{"compound": "rhombohedral perovskite lanthanum gallate", "method": "r²SCAN", "wavenumber shift per unit pressure of the highest-lying mode [cm-1/GPa]": 6.8, "γi of the highest-frequency mode": 1.77, "lowest Grüneisen parameter among modes from 50 cm-1 upward": -0.08, "elastic bulk modulus [GPa]": 187, "expt.": "LaGaO3 (Pnma): bulk modulus 172 GPa (isothermal equation of state from diffraction to 2.2 GPa)"}
{"compound": "hexagonal AlGaZn2Zr2", "space_group": "No. 187", "method": "r²SCAN", "average Zr Bader charge [e]": 1.28, "average Zn Bader charge [e]": -1.08, "average Ga Bader charge [e]": -0.78, "average Al Bader charge [e]": 0.38}
{"compound": "monoclinic CeRbS4Si", "space_group": "No. 4", "method": "r2SCAN+rVV10", "avg. Bader vol. (Rb) [Å3]": 28.2, "avg. Bader vol. (Ce) [Å3]": 20.2, "avg. Bader vol. (Si) [Å3]": 5.4, "avg. Bader vol. (S) [Å3]": 32.5}
{"compound": "rhombohedral NaNdSe2", "space_group": "No. 166", "method": "r2SCAN+rVV10", "conduction-band effective mass [m_e]": 0.49}
{"compound": "monoclinic Ag2CO3 (silver carbonate)", "space_group": "No. 11", "method": "PET-OMat-S+D3(BJ) (machine-learned potential)", "lowest zone-centre optic mode frequency (negative when imaginary) [cm-1]": 18.24}
{"compound": "cubic CrGeV6", "space_group": "No. 200", "method": "r²SCAN", "site-projected magnetic moment of V [μ_B]": -0.23, "site-projected magnetic moment of Cr [μ_B]": 1.86}
{"compound": "Cs2K2OBr2", "space_group": "I4/mmm", "method": "HSE06", "remark": "doubtful: two programs disagree under PBEsol", "cell length c [Å]": 18.14}
{"compound": "monoclinic K3O4Pt", "space_group": "No. 12", "method": "r²SCAN", "remark": "the crystal is unstable", "decomposition energy per O2 released [eV per molecule]": -0.66}
{"compound": "rhombohedral CrO3V", "space_group": "No. 161", "system": "evaluated at temperature T = 300 K", "method": "r2SCAN+U", "frequency ω at which the normalized cumulative κL of 100 nm grains reaches 50% [cm-1]": 156, "frequency ω at which the normalized cumulative κL of 100 nm grains reaches 90% [cm-1]": 298}
{"compound": "orthorhombic AgAuLa", "space_group": "No. 51", "method": "r²SCAN", "imaginary part of the interband dielectric function at 3 eV": 5.0, "imaginary part of the interband dielectric function at 5 eV": 6.2}
{"compound": "hexagonal B2Ir3Th", "space_group": "No. 191", "method": "r²SCAN", "shear elastic modulus [GPa]": 136, "modulus of elasticity [GPa]": 350}
{"compound": "tetragonal Al3CuNi2", "space_group": "No. 123", "method": "r²SCAN", "bare plasma frequency ωpl [eV]": 6.53, "rms Fermi velocity ⟨v_F²⟩^(1/2) [×10⁵ m/s]": 8.09, "resistivity–mean free path product (ρλ) [×10⁻¹⁶ Ω m²]": 9.76, "ħω_p,min [eV]": 5.57, "maximum plasma frequency [eV]": 6.96, "resistivity–mean free path product along the best axis [×10⁻¹⁶ Ω m²]": 8.84}
{"compound": "monoclinic Ga2O9Tb4", "space_group": "No. 14", "system": "temperature: 300", "method": "Boltzmann equation in PET-OMat, on a structure that the potential relaxed and DFT didn't", "average lattice thermal conductivity at room temperature from the Boltzmann transport equation with a machine-learned potential [W/mK]": 1.43, "lattice thermal conductivity along the most conductive direction at room temperature from the Boltzmann transport equation with a machine-learned potential [W/mK]": 1.77, "lattice thermal conductivity along the least conductive direction at room temperature (BTE, machine-learned potential) [W/mK]": 1.24, "κph anisotropy ratio (max/min, 300 K, MLFF + BTE)": 1.43, "directionally averaged lattice thermal conductivity κL of the isotopically pure crystal at room temperature from the phonon BTE with an ML potential [W/mK]": 1.43, "MLIP-predicted mean relative line width of the phonon modes at room temperature from the Peierls-Boltzmann equation [%]": 4.00}
{"compound": "t-zirconia", "system": "interstitial nickel", "method": "DD-RSH-CAM", "remark": "further charges may be stable", "zero-phonon transition energy for hole capture by the q = +1 defect [eV]": 5.12, "E_rel (h⁺ capture at q = +1) [eV]": 1.50, "mean phonon energy ħω for hole capture at q = +1 [meV]": 57, "Huang–Rhys factor S (lower bound, hole capture, q = +1)": 26.4, "classical activation energy for non-radiative capture of a hole by the defect with charge +1 [eV]": 2.18, "emission peak energy for radiative hole capture in charge state +1 [eV]": 3.62}
{"compound": "melt-quenched amorphous Si0.39B0.28Al0.2Zr0.13O1.76", "method": "r2SCAN+rVV10", "remark": "a learned potential made the glass", "density (d) [g/cc]": 2.666, "modulus of elasticity [GPa]": 65.137, "mean cationic coordination number ⟨CN⟩": 3.986, "mean bond distance [Å]": 1.690, "formation energy [eV atom⁻¹]": -2.964}
{"compound": "orthorhombic Ba2N3V", "space_group": "No. 64", "system": "evaluated at temperature T = 300 K", "method": "r²SCAN", "κph [W/mK]": 2.1, "lattice thermal conductivity κ_pure of isotopically pure material [W/mK]": 2.1, "lattice thermal conductivity including grain-boundary scattering (100 nm grains) [W/mK]": 1.7, "lattice contribution to the thermal diffusivity [mm²/s]": 1.1, "CV/V [MJ/(m³ K)]": 1.80, "anharmonic phonon line width in % of frequency (heat-capacity-weighted average)": 3.0}